Computed values

Experimentally, TiO2 (Pbca) has a size of the birefringence of 0.122 (brookite, single crystal, at 589 nm) and a refractive index of 2.7 (brookite). brookite titanium dioxide (Pbca) was studied in HSE06, on the structure from r²SCAN, of the electrons alone, at long wavelengths, where its optical birefringence from the HSE06 hybrid functional equals 0.095 and its index of refraction calculated with HSE06 equals 2.365.
Si₂TeS₂ (Cc) was studied in HSE06, on the structure from r²SCAN+rVV10, of the electrons alone, at long wavelengths, where its optical birefringence from the HSE06 hybrid functional equals 0.399 and its index of refraction calculated with HSE06 equals 2.385.
As measured, Sc2O3 (Ia-3) has a refractive index of 1.96 (polycrystal, at 1060 nm). Within HSE06, on the structure from r²SCAN, of the electrons alone, at long wavelengths, bixbyite scandia is found to have an optical birefringence from the HSE06 hybrid functional of 0.000 and an index of refraction calculated with HSE06 of 1.982.